Calculated properties

compound & space group & system & theory & remark & result & observed \\
\hline
Ca2Cu7Ga & P-4m2 & - & DFT-r2SCAN & - & Cu–Cu nearest-neighbor distance 2.38 angstrom; Cu–Ga nearest-neighbor distance 2.45 angstrom; Ca–Cu nearest-neighbor distance 3.04 angstrom & - \\
GeOSr3 & Pnma & v_O center, in the growth that favours it most & r2SCAN+rVV10 with HSE06 band edges & further charges may be stable & formation energy at the VBM for charge state +2 1.42 eV; formation energy at the VBM for charge state +1 0.49 eV; formation energy at the VBM for charge state 0 0.90 eV & - \\
O4Y2Zn & Cmcm & - & DFT-r2SCAN & - & heat of formation -2.96 eV per atom & - \\
ScTaP & Pnma & at 300 K & DFT-r2SCAN & - & Λ_median of heat-carrying phonons 85 nm; median group velocity of heat-carrying phonons 3.1 km s⁻¹; median τ of heat-carrying phonons 23 ps & - \\
B5Ir2Mo2Pt & Imm2 & - & DFT-r2SCAN & - & n(B 2p) per atom summed over filled states 2.4; B 2p-band center vs. EF (occupied states) -5.20 eV & - \\
Cl8KNpTl2 & P2/m & - & r2SCAN+rVV10 & - & n(K 3p) per atom summed over filled states 6.0; K 3p-band center vs. EF (occupied states) -12.20 eV; n(Tl 6s) per atom summed over filled states 1.8; Tl 6s-band center vs. EF (occupied states) -3.49 eV; n(Tl 6p) per atom summed over filled states 0.9; n(Np 6d) per atom summed over filled states 2.1 & - \\
At2Cl2Fr2Sn & I4/mmm & - & r2SCAN+rVV10 & - & electron effective mass m* 0.38 m_0 & - \\
cubic zirconium tungstate & P213 & - & vdW-DF-cx & - & B0 94 GPa & bulk modulus 104.3 GPa (0 K, resonant ultrasound) \\
Cr2O7Ti & C2 & - & r2SCAN+U & the magnetic order is undecided & largest atomic magnetic moment 0.84 μ_B; saturation magnetization 0.17 T; modulus of the electron spin polarization P(EF) 100 %; E(lowest non-FM order) − E(FM) 0.0 meV per magnetic atom & - \\
LiMn2O6Sb & R3 & - & r2SCAN+U & - & cell volume per atom 10.8 A^3/atom & - \\
yttrium oxyfluoride & Pnma & CB electrons & r2SCAN + spin-orbit coupling & - & (PF/τ)_max (300 K, abs(S) ≥ 100 μV/K) 3.4 ×10¹⁰ W/(m K² s) & - \\
PdCu3 on 4H-SiC(0001) & - & - & DFT-r2SCAN & - & interfacial energy 1.27 J m⁻² & - \\
AgCaF6 & P-1 & - & DFT-r2SCAN & - & electron m* at 10° relative to [01−1] 5.2 m_0; electron m* at 8° relative to [1−1−1] 6.6 m_0; electron m* at 21° relative to the a axis 48 m_0 & - \\
wurtzite CdTe & P63mc & at 2 GPa & TASK & - & calculated minimum vertical band gap 2.108 eV & CdTe (P63mc): band gap 1.47 eV (film, UV-Vis absorption) \\
bismuth telluroiodide & P63mc & - & r2SCAN+rVV10 & - & distance to the convex hull 0.0 meV atom⁻¹; cohesion energy 2.58 eV per atom; ρ 6.67 g cm⁻³; DFT+SOC formation energy -0.334 eV per atom & BiTeI (P3m1): density 6.91 g/cm³, formation enthalpy -82.58 kJ/mol, or -0.2853 eV/atom (298 K, EMF data of Aliev and Babanly 2008) \\
GeP2Se6 & R3 & - & r2SCAN + spin-orbit coupling & The undoped crystal's own electrons and holes change the coefficient by 10 μV/K or more up to 10¹⁸ per cm³ at 600 K and up to 10²⁰ at 900 K, and the second set's often at heavier doping and lower temperature too. Those values, of which some even have their sign reversed, hang on the gap, and on giving electrons and holes the same relaxation time. r2SCAN usually makes a gap too narrow. HSE06 gives these bands a gap of 1.01 eV & intrinsic carrier density at 600 K 3.2e+17 cm^-3; intrinsic carrier density at 900 K 5.6e+18 cm^-3 & - \\
Nb5O16Sr5 & Pmn21 & - & DFT-r2SCAN & - & cell volume per atom 14.3 A^3/atom & volume 14.15 Å³/atom (diffraction) \\
BiSc5Te10Tl2 & C2/m & (40-3)-oriented surface & DFT-r2SCAN & - & γ_surf 0.31 J m⁻² & - \\
Rb2CaCu2Cl6 & C2/m & - & DFT-HSE06 & - & calculated band gap Eg 4.19 eV & - \\
As3Ga2In & Cc & - & r2SCAN+rVV10 and r2SCAN & - & largest thickness-shear coupling k² 0.4 %; largest thin-film piezoelectric coefficient e31,f 0.16 C m⁻²; highest figure of merit for piezoelectric energy harvesting 0.19 GPa & - \\
Fe3Rh4 & I4/mmm & - & r2SCAN + spin-orbit coupling & - & spin magnetization μ₀M 1.69 T & - \\
Sr4Te3 & R-3m & - & r2SCAN+rVV10 & - & cell volume per atom 40.7 A^3/atom & - \\
ordered Al0.8In0.2P0.4Sb0.6 & Imm2 & -0.75% uniaxial strain along [001] & WC & - & mh* (harmonic average over directions) 0.195 m_0 & - \\
ordered BaHf0.5Zr0.5O3 & Fm-3m & -3% biaxial strain in the (001) plane, other dimensions held & BEEF-vdW & without LO-TO splitting & highest Γ-point phonon frequency 862 cm^-1 & - \\
Sc2Zn3Al3 & Pmmm & - & DFT-r2SCAN & - & elastic constant C11 161 GPa; elastic constant C12 57.6 GPa; elastic constant C13 51.8 GPa; elastic constant C22 152 GPa; elastic constant C23 55.6 GPa; elastic constant C33 158 GPa & - \\
Ru2TaZn & P4/mmm & - & DFT-r2SCAN & - & average Ta Bader charge 1.35 e; average Ru Bader charge -0.81 e; average Zn Bader charge 0.27 e & - \\
Ba2ZnB6O12 & P-1 & - & DFT-r2SCAN & - & average on-site harmonic force constant for barium 93 N/m; average on-site harmonic force constant for zinc 196 N/m; average on-site harmonic force constant for boron 656 N/m; average on-site harmonic force constant for oxygen 399 N/m & - \\
Fm-3m NaF(100) on Pm-3m Ca3BiN(100) & - & - & r2SCAN+rVV10 & - & interfacial work of separation 0.437 J m⁻²; shortest interatomic distance across the interface 2.38 angstrom; interface dipole potential step ΔV -0.981 eV & - \\
AgAu3Sn & C2/c & - & DFT (LDA) & - & cell volume per atom 17.7 A^3/atom & - \\
ordered In0.4Ga0.6P0.2As0.8 & R3m & - & DFT (LDA) & - & calculated band gap Eg 0.00 eV & - \\
CdZnTe2(112) [P-4m2] [zincblende (110)]/ZrO2(110) [Fm-3m] interface & - & - & r2SCAN+rVV10 & - & interfacial work of separation 0.77 J m⁻²; shortest interatomic distance across the interface 1.86 angstrom; interface dipole potential step ΔV 1.47 eV & - \\
ordered Ga0.75Al0.25Sb & P-43m & (110)-oriented surface, top layer Ga2Sb2, then GaAlSb2 and, on the other side, top layer GaAlSb2, then Ga2Sb2 & r2SCAN+rVV10 & - & surface energy averaged over both terminations 0.71 J m⁻²; mean surface stress (fxx + fyy)/2 (tension positive) 0.5 N/m & - \\